Calculated properties

When cubic Rb2Ge2O3 (space group No. 199) is calculated with derived from G0W0@HSE06, the ΔEg (G₀W₀ − HSE06) is 1.24 eV. When LaBe2H7 (space group Cm) is calculated with PBEsol, the net magnetization is 0.00 μB/atom. As measured, NaBa2OsO6 (Fm-3m) has a net moment of 0.02 μB/atom (in a saturating field, roughly, the net moment of a canted antiferromagnet, at a low temperature, by magnetisation measurements, on a single crystal). We ran HSE06 on cubic NaBa2OsO6 (space group No. 225) and found that its site magnetic moment (max.) is 0.41 μ_B, its magnetization is 0.00 T and its energetic preference for ferromagnetism over the lowest-lying alternative ordering is -4 meV per magnetic atom. When cubic Sr6SnPbO2 (space group No. 225) is calculated with PBEsol, the polycrystalline shear wave velocity is 2.646 km s⁻¹ and the ΘD (elastic) is 290.4 K. When CuP2VSe6 (space group C2) is calculated with LDA, the spin polarization ratio near the Fermi energy is 96.27 % and the largest local spin magnetic moment μ_spin is 1.795 μ_B. When triclinic CaZn(SCN)4 (space group No. 2) is calculated with r2SCAN, the optical dielectric constant calculated with r2SCAN is 3.18. We ran r²SCAN+rVV10 on monoclinic Zn2B2O5 (space group No. 8) and found that its net magnetization is 0.00 μB/atom. We ran PBEsol on cubic ordered LiZnAs0.25P0.75 (space group No. 215) and found that its volume is 15.6 Å³ per atom. When a neutral cadmium antisite on the gallium site in cubic ordered Mg0.5Cd0.5Ga2O4 (space group No. 216) (simulation box of 28 atoms) is calculated with r2SCAN, the largest local spin magnetic moment μ_spin is 0.115 μ_B. When tetragonal RbIn4IBr4 (space group No. 75) is calculated with r²SCAN+rVV10, the enthalpy of formation is -0.90 eV/atom. As measured, MgO (Fm-3m) has a = 4.21 Å (powder, X-ray diffraction) and a density of 3.58 g/cm³ (periclase, 298 K). When cubic magnesium oxide (MgO) (space group No. 225) is calculated with PBEsol, the a-axis length is 4.210 Å, the D_calc is 3.588 g/cm^3, the mean NN distance is 2.105 Å, the minimum distance from Mg to its nearest neighbors is 2.105 Å and the longest Mg bond length in the first coordination shell is 2.105 Å. When Pt3Cd (space group Pm-3m) is calculated with r2SCAN (remark: doubtful), the D_calc is 18.05 g/cm^3. When hexagonal GdIrBeH2 (space group No. 194) is calculated with r2SCAN (remark: the magnetic order is undecided), the site magnetic moment (max.) is 6.93 μ_B, the magnetization is 1.41 T, the absolute DOS spin polarization at EF is 3 % and the energetic preference for ferromagnetism over the lowest-lying alternative ordering is 0.0 meV per magnetic atom. When layered LiRhO2 is calculated with PET-MAD-S 1.6 (machine-learned potential), the volume is 9.3 Å³ per atom. We ran LDA on cubic silver (Ag) (space group No. 229) and found that its avg. Fermi velocity vF is 13.73 10⁵ m/s. We ran r2SCAN on tetragonal strontium metatantalate (SrTa2O6) (space group No. 123) and found that its ε∞ is 4.71, its min. optical phonon freq. (Γ point) is 64 cm^-1 and its ω_max(Γ) with LO–TO splitting is 993 cm^-1. When LiBaMg (space group Imma) is calculated with r2SCAN, the enthalpy of formation is -0.03 eV/atom. When TaNi2 (space group I4/mmm) is calculated with PBE, the mean density of states in a window of roughly ±0.2 eV centred on EF is 0.448 states/eV per atom and the avg. Fermi velocity vF is 4.100 10⁵ m/s. We ran MACE-MPA-0+D3(BJ) (machine-learned potential) on trigonal YAlN2 (space group No. 156) (remark: without LO-TO splitting) and found that its highest phonon wavenumber at q = 0 (without LO–TO splitting) is 677 cm^-1. When trigonal ordered Sn0.25Si0.75 (space group No. 156) (under biaxial strain of -0.8% in the (0001) plane) is calculated with vdW-DF-cx, the E_strained − E_unstrained is 1.690 meV atom⁻¹ and the average in-plane stress (tensile positive) is -1.427 GPa. When Pb5SnS6 (space group C2/m) is calculated with PET-OMat-S (machine-learned potential), the volume is 26.7 Å³ per atom. Experimentally, FeO (Fm-3m) has an ordered moment of 4.03 μB (for Fe, for the composition Fe₀.₉₉O, at 8 K, by neutron diffraction, on a powder). When tetragonal iron(II) oxide (FeO) (space group No. 142) is calculated with r²SCAN+U, the site magnetic moment (max.) is 3.38 μ_B, the magnetization is 0.00 T and the energetic preference for ferromagnetism over the lowest-lying alternative ordering is -74 meV per magnetic atom. When TiNbC (space group R3m) is calculated with PBEsol, the ρ0λ averaged over transport directions is 9.961 10⁻¹⁶ Ω m², the ρλ figure of merit for basal-plane transport is 11.21 10⁻¹⁶ Ω m², the product of resistivity and electron mean free path along the c direction is 8.142 10⁻¹⁶ Ω m² and the Voigt-Reuss-Hill Poisson ratio ν_VRH is 0.417. When GeCl2 (space group Pnma) is calculated with r²SCAN+rVV10, the D_calc is 3.20 g/cm^3, the decomposition energy ΔEd (compound minus competing phases) is 28 meV atom⁻¹ and the E_coh per atom is 3.16 eV/atom. When AlB2-type lutetium diboride is calculated with LDA, the mean density of states in a window of roughly ±0.2 eV centred on EF is 0.288 states/eV per atom, the avg. Fermi velocity vF is 6.888 10⁵ m/s, the Voigt–Reuss–Hill shear modulus is 193.9 GPa, the polycrystalline Young's modulus (Hill) is 439.8 GPa, the C11 is 474.9 GPa and the C12 is 54.09 GPa. We ran r2SCAN on tetragonal YBeAl3 (space group No. 107) and found that its net magnetization is 0.00 μB/atom. We ran LDA on tetragonal NaMnVF6 (space group No. 102) (under biaxial strain of +1% in the (001) plane) and found that its mean density of states in a window of roughly ±0.4 eV centred on EF is 0.460 states/eV per atom, its spin polarization ratio near the Fermi energy is 100 % and its largest local spin magnetic moment μ_spin is 4.115 μ_B. As measured, NaSH (rhombohedral, R-3m) has a density of 1.79 g/cm³. When rhombohedral sodium hydrogen sulfide (NaSH) (space group No. 160) is calculated with HSE06+D3, the computed minimum vertical gap between the valence and conduction bands is 4.63 eV, the D_calc is 1.96 g/cm^3 and the decomposition energy ΔEd (compound minus competing phases) is -84 meV atom⁻¹. When chalcopyrite-type LiPN2 (-1% [100] uniaxial strain) is calculated with PBEsol, the Voigt–Reuss–Hill shear modulus is 99.82 GPa, the polycrystalline Young's modulus (Hill) is 242.4 GPa, the E_strained − E_unstrained is 0.558 meV atom⁻¹, the uniaxial stress (tension positive) is -1.871 GPa and the Voigt-Reuss-Hill Poisson ratio ν_VRH is 0.214. We ran r2SCAN on tetragonal Li2CuAlSi2 (space group No. 115) and found that its enthalpy of formation is -0.06 eV/atom. Experiment gives AlPO4 (berlinite, P3121) a bulk modulus of 29.3 GPa (single crystal, 298 K, adiabatic). We ran r2SCAN on monoclinic aluminium phosphate (AlPO4) (space group No. 13) and found that its B0 is 282 GPa. We ran PBE on CsCl-type CsBr (space group Pm-3m) (remark: doubtful) and found that its harmonic mean of the directional hole effective masses is 1.408 m_e.